When Rb3MnO4 (I-42m, No. 121) is calculated with r²SCAN, the volume is 20.8 Å³ per atom.
When CeCuSi (P63/mmc) is measured, the volume is 20.44 Å³/atom (diffraction). When CeCuSi (P63/mmc, No. 194) is calculated with GGA-PBEsol, the volume is 19.0 Å³ per atom.
We ran r²SCAN on Ca2AuGe (P21/m, No. 11) and found that its volume is 25.2 Å³ per atom.
When TaNb2MoS8 (Pmm2, No. 25) (uniaxial strain ∥ [100]: +0.5%) is calculated with GFN1-xTB (tight binding) (remark: doubtful: the cells may differ in a second way, such as a distortion that only some of them made, so their differences needn't come from the stated change), the volume is 16.6 Å³ per atom.
As measured, NiAs (P63/mmc) has a volume of 14.07 Å³/atom (diffraction). When NiAs (P-6m2) is calculated with r²SCAN, the volume is 14.3 Å³ per atom.
When BaZn (Pm-3m, No. 221) is calculated with r2SCAN+D4, the volume is 33.4 Å³ per atom.
In the lab, SnS (Pnma) shows a volume of 24.19 Å³/atom (diffraction). When α-SnS is calculated with BEEF-vdW, the volume is 27.1 Å³ per atom.
We ran SevenNet-l3i5 (machine-learned potential) on Cd2OTe (I-42d, No. 122) and found that its volume is 24.7 Å³ per atom.
We ran r²SCAN on Pd3CrSe4 (P-43m, No. 215) and found that its volume is 24.3 Å³ per atom.
Experimentally, CdS (F-43m) has a volume of 24.81 Å³/atom (diffraction). When zinc-blende CdS (F-43m) is calculated with r2SCAN+rVV10, the volume is 25.0 Å³ per atom.
When BaPdAl (Pbcm) is calculated with r²SCAN, the volume is 25.1 Å³ per atom.
We ran r²SCAN on CsNbCl6 (R-3m) and found that its volume is 32.6 Å³ per atom.